First-principles data

an optimally tuned hybrid with spin-orbit coupling run on BaS₂O₇ (barium pyrosulfate) in P1 finished: calculated band gap = 10.07 eV
r2SCAN+U run on FeO (ferrous oxide) in P2/m finished: volume = 19.6 Å³ per atom [expt.: FeO (R-3m): volume = 10.07 Å³/atom (8 K, diffraction)]
r2SCAN run on Cs1 Pb1 Rh3 S2 in R3̄m finished: density = 6.36 g/cm³, energy above competing phases = 140 meV/atom, cohesive energy = 4.13 eV/atom, states at Fermi level = 0.59 per eV per atom
HSE06 run on Li5OBr3 in Immm finished: calculated band gap = 5.78 eV
Boltzmann equation in PET-MAD (on a structure that the potential relaxed and DFT didn't) run on MgSeO₄ (magnesium selenate) in Cmcm, temperature: 300 finished: free path beyond which half of the heat is carried at 300 K by the Boltzmann equation in a learned potential = 23.3 nm
CHGNet 0.3.0 (machine-learned potential) run on Mo4 W3 in Fmmm, ε_biax = +0.8% in the (001) plane finished: volume = 16.1 Å³ per atom
PBEsol run on wurtzite ZnO in P63mc, +0.8% biaxial strain in the (0001) plane finished: calculated smallest direct gap = 0.689 eV [expt.: unstrained ZnO (P63mc): band gap = 3.2 eV (300 K)]
revPBE run on Al2 V1 in P6/mmm finished: lowest optical phonon at the zone centre (negative if imaginary) = 22.29 cm⁻¹